r2SCAN+rVV10 with HSE06 band edges run on 2H-molybdenum disulphide, Nb at the Mo position, at the chemical potential limit most favorable to the defect (remark: The perfect crystal gains by a distortion that a defect or a carrier set off in another calculation, so it is probably unstable at 0 K, and these numbers are for the undistorted form) finished: formation energy at the VBM for charge state 0 = 0.31 eV, formation energy at the VBM for charge state -1 = 0.40 eV
SevenNet-l3i5 (machine-learned potential) run on MgSrS2O8 (R-3, #148) finished: ΔE_f = -2.06 eV per atom
r2SCAN+SOC run on AlPd2Zr2Sb (I-42d, #122) (remark: The undoped crystal's own electrons and holes change the coefficient by 10 μV/K or more up to 10¹⁹ per cm³ at 600 K and up to 10²⁰ at 900 K, and the second set's often at heavier doping and lower temperature too. Those values, of which some even have their sign reversed, hang on the gap, and on giving electrons and holes the same relaxation time. HSE06 gives these bands a gap of 0.79 eV) finished: intrinsic electrical conductivity divided by the relaxation time at 600 K = 0.025 ×10¹⁸ per Ω m s, intrinsic electrical conductivity divided by the relaxation time at 900 K = 0.39 ×10¹⁸ per Ω m s
AM05 run on lithium hexafluorotantalate (R-3, #148), Zn at the Li position, substitution level 1/4 finished: calculated widest band gap in the vicinity of the Fermi level = 5.787 eV, calculated energy gap between occupied and unoccupied states = 0.016 eV
r2SCAN with HSE06 band edges run on cubic cadmium sulphide (F-43m, #216), Cr at an interstitial site (remark: further charges may be stable) finished: luminescence band width at 300 K for capture of an electron by the defect with charge +2 = 0.37 eV
r2SCAN+rVV10 run on trigonal SiO2(01-11) deposited on cubic RbH(110) finished: minimum interfacial distance = 1.48 Å
r2SCAN run on RhTa4Si (P4/mcc, #124) finished: N(E_F) = 1.01 per eV per atom
r2SCAN+rVV10 run on C34H26O4 (P-1, #2) finished: VB1–VB2 splitting = 0.44 eV
r2SCAN+rVV10 run on nickel phosphorus trisulfide (C2/m, #12) finished: highest phonon frequency ω_max = 596 cm^-1, highest LO phonon frequency at Γ = 596 cm^-1, mean vibrational frequency = 271 cm^-1, Debye temperature from the mean phonon frequency = 519 K, largest phonon band gap = 108 cm^-1, phonon zero-point energy E_ZP = 50.3 meV/atom; vs experiment: Debye temperature = 210 K (layered van der Waals honeycomb, single crystal, calorimetric, specific heat)
r2SCAN run on Nb2AuAgSe4 (P-3m1, #164) finished: real part ε_1 of the complex permittivity for 633 nm light = 7.6, imaginary part of the relative permittivity at 633 nm = 9.8
r2SCAN run on PdSrSi (P2_13, #198) finished: unscreened Drude plasma frequency ħω_p = 2.56 eV, lowest-energy plasmon = 12.19 eV, solar absorptance α_s (opaque) = 47 %, luminous transmittance of a 10 nm thick film = 25 %, ⟨ε_2^inter⟩ (800–2500 nm) = 28
r2SCAN with HSE06 band edges run on zinc-blende GeSi (F-43m), Y on Ge's site finished: zero-phonon line for electron capture in charge state 0 = 0.69 eV, Franck–Condon shift for electron capture at charge 0 = 0.20 eV, ⟨ħω⟩ (e⁻ capture, initial q = 0) = 22 meV, Huang–Rhys factor S (lower bound, electron capture, q = 0) = 9.4, classical activation energy for non-radiative electron capture by a centre of charge 0 = 0.29 eV, luminescence band maximum for radiative capture of an electron by the defect with charge 0 = 0.49 eV
HSE06 with spin-orbit coupling where it matters, averaged at 300 K, over all directions run on sulvanite NbCu3Te4 (P-43m, #215) finished: average hole effective mass (HSE06) = 0.46 m_e
r2SCAN run on Zn3ZrHf2 (P4/mmm, #123) finished: N(E_F) = 0.19 per eV per atom
r2SCAN run on Sn3Te (P4/mmm, #123), (110)-oriented surface, film thickness 6.1 Å finished: electron work function = 4.56 eV
r2SCAN run on KYbP2O7·2H2O (P2_1/c, #14) (remark: the magnetic order is undecided) finished: net magnetic moment μ = 0.06 μB/atom